{"compound": "Rb3KCu2Sb2", "space_group": "#6", "system": "-3.6% uniaxial strain along [100]", "method": "PBEsol", "V/N [Å³/atom]": 33.9}
{"compound": "Na6Mn2V4O15", "space_group": "#13", "method": "r2SCAN+U", "V/N [Å³/atom]": 12.8}
{"compound": "antiperovskite Mn3RhN", "space_group": "Pm-3m", "method": "r2SCAN", "V/N [Å³/atom]": 12.1, "measured": "volume = 12.21 Å³/atom (diffraction)"}
{"compound": "Ba2OS", "space_group": "#166", "method": "PBEsol", "V/N [Å³/atom]": 25.6}
{"compound": "Mn3Al9Si", "space_group": "#194", "method": "r2SCAN", "V/N [Å³/atom]": 14.3}
{"compound": "NaSbSe2", "space_group": "#166", "method": "PET-OMat-S (machine-learned potential)", "V/N [Å³/atom]": 26.5}
{"compound": "rock-salt ThN", "space_group": "Fm-3m", "method": "r2SCAN", "V/N [Å³/atom]": 17.3, "measured": "volume = 17.07 Å³/atom (diffraction)"}
{"compound": "Ag2TiGeO5", "space_group": "Cmc21", "method": "r2SCAN", "V/N [Å³/atom]": 12.5}
{"compound": "Na2ScRuO6", "space_group": "#139", "method": "PBEsol", "V/N [Å³/atom]": 12.0}
{"compound": "Mg3RhGa2", "space_group": "#71", "system": "+1% uniaxial strain along [100]", "method": "r2SCAN", "V/N [Å³/atom]": 17.9}
{"compound": "Ag2CuGeTe4", "space_group": "I-42m", "method": "LDA", "V/N [Å³/atom]": 28.2}
{"compound": "Ag2MgCl2Br2", "space_group": "#65", "method": "SevenNet-0+D3(BJ) (machine-learned potential)", "V/N [Å³/atom]": 24.5}
{"compound": "MoSi2-type FeAl2", "space_group": "I4/mmm", "method": "r2SCAN", "V/N [Å³/atom]": 12.7}
{"compound": "Pt2AgGa", "space_group": "#123", "method": "r2SCAN", "V/N [Å³/atom]": 15.4}
{"compound": "WMo3", "space_group": "#12", "method": "r2SCAN", "V/N [Å³/atom]": 15.7}
{"compound": "Co3B2", "space_group": "#58", "method": "PBEsol", "V/N [Å³/atom]": 8.2}